[r²SCAN] rhombohedral Ba₃V₂O₈ [R3̄m]: average linear CTE at 100 K = 11.7 10⁻⁶/K, average linear CTE at 200 K = 14.4 10⁻⁶/K, average linear CTE at 300 K = 15.4 10⁻⁶/K, average linear CTE at 400 K = 15.9 10⁻⁶/K, average linear CTE at 500 K = 16.2 10⁻⁶/K, average linear CTE at 700 K = 16.5 10⁻⁶/K
[HSE06+D3] trigonal ordered CdSe₀.₅S₀.₅ [P3m1]: magnetic moment = 0.00 μB per atom
[r²SCAN] trigonal ordered Mg₀.₂Zn₀.₈Se [P3m1]: percent change in lattice parameter a per 1% change in volume = 0.35, percent change in lattice parameter c per 1% change in volume = 0.30
[HSE] Co4RhNiAl6 [Imm2], -0.5% uniaxial strain along [001]: magnetic moment = 0.29 μB per atom
[r²SCAN] CaP2 [P21/c]: me* = 0.80 m_e
[r2SCAN with HSE06 band edges] monoclinic Bi₄Ti₃O₁₂, bismuth self-interstitial (Biᵢ) (remark: From another starting structure this defect rearranged the whole cell, so a lower form exists, its energies are upper limits, and its levels may be wrong): number of unpaired electrons in the +5 charge state = 0.00, number of unpaired electrons in the +4 charge state = 1, number of unpaired electrons in the +3 charge state = 0.00, number of unpaired electrons in the +1 charge state = 0.00, number of unpaired electrons in the -1 charge state = 0.00
[r2SCAN+U] monoclinic BaGaWO₅ [C2/c]: Néel transition temperature = 33 K, MFA critical temperature Tc = 102 K, ΘCW = 89 K, spin-wave bandwidth = 103 meV, spin-wave velocity vsw (maximum) = 7.3 km s⁻¹, velocity of the slowest spin waves = 1.6 km s⁻¹
[r2SCAN with HSE06 band edges] rhombohedral Bi₃ScO₆ [R3̄], tin replacing bismuth (SnBi): (+1/-1) defect level above the top of the valence band = 2.19 eV, (+1/-1) defect level below the bottom of the conduction band = 1.27 eV
[HSE] Co2P2O7 [C2/m], Bi substituting for Co, 1 in 6: calculated largest gap near EF = 3.252 eV, calculated energy separation between the highest filled and lowest empty states = 0.036 eV, total spin moment per cell = 14 μB, highest spin magnetic moment among all atomic sites = 2.714 μB
[r2SCAN+rVV10] rhombohedral Cs₂K₂CdAs₂ [R3̄m]: calculated E_gap = 0.85 eV
[GGA-PBEsol] monoclinic ScZr₄NbN₆ [C2/m]: V/N = 11.4 A^3/atom
[r²SCAN] cubic EuPt₂ [Fd3̄m]: 400–700 nm absorption cross section per volume of a sphere in water in the small-particle limit = 16 μm²/μm³, 700–1350 nm absorption cross section per volume of a sphere in water in the small-particle limit = 5.4 μm²/μm³
[r²SCAN] rhombohedral La₂MgIrO₆ [R3̄]: on-site magnetic moment m_Ir = 0.46 μB; vs experimental value: La2MgIrO6 (P21/c): ordered moment = 0.6 μB (for Ir, new refinement of earlier neutron powder data)
[HSE] trigonal CaAgAlF₆ [P3̄1c]: electronic contribution to the dielectric constant = 2.09, real part of the refractive index = 1.44, birefringence magnitude = 0.029, sub-bandgap reflectance = 0.033, electronic contribution to the polarizability = 7.92 Å³ per formula unit
[r2SCAN+rVV10] monoclinic La₅ScSe₆ [C2/m]: width of the hyperbolic frequency range = 0.00 eV, absorptive part ε2 of the interband dielectric function averaged from 800 to 2500 nm = 5.7
[r2SCAN+rVV10] monoclinic C₂₀S₂F₁₄ [C2/m]: density of states effective mass for electrons = 2.2 m_e, CB effective density of states at 300 K = 8.1e+19 per cm³, energy offset of the second conduction band from the first = 1.29 eV, mh* = 7.4 m_e, valence band DOS mass = 5.3 m_e, valence band effective density of states Nv at 300 K = 3.1e+20 per cm³
[HSE] cubic ordered In₀.₇₅Ga₀.₂₅P [P4̄3m]: V/N = 24.3 A^3/atom
[r2SCAN + spin-orbit coupling] orthorhombic Sr₂BN₂Cl [Pnma], hole transport: highest power factor normalised by the relaxation time at 300 K = 12 ×10¹⁰ W/(m K² s)
[r2SCAN+rVV10] monoclinic ordered GeTe₀.₇₅S₀.₂₅ [P2/c]: energy above the ground-state hull = 79 meV per atom, cohesive energy = 3.40 eV atom⁻¹, ρ = 5.70 g/cc, formation enthalpy with spin-orbit coupling = -0.041 eV atom⁻¹
[r2SCAN+rVV10] amorphous N55Si45 at 2.805 g/cm³ (remark: a learned potential made the glass): pressure = -8.6 GPa
[rev-vdW-DF2] monoclinic HfS₂Cl₂ [C2/m] (remark: doubtful): orientationally averaged effective hole mass (harmonic average) = 2.095 m_e
[r²SCAN] orthorhombic SrCaSn [Pnma]: formation enthalpy = -0.81 eV atom⁻¹
[r²SCAN] Y5GeS4 [I4/m]: average atomic basin volume of yttrium from Bader analysis = 15.5 Å³, average atomic basin volume of germanium from Bader analysis = 32.6 Å³, average atomic basin volume of sulfur from Bader analysis = 27.7 Å³
[r2SCAN, without spin-orbit coupling, over all directions] orthorhombic NbSiO₄ [Pmmn]: me* = 1.68 m_e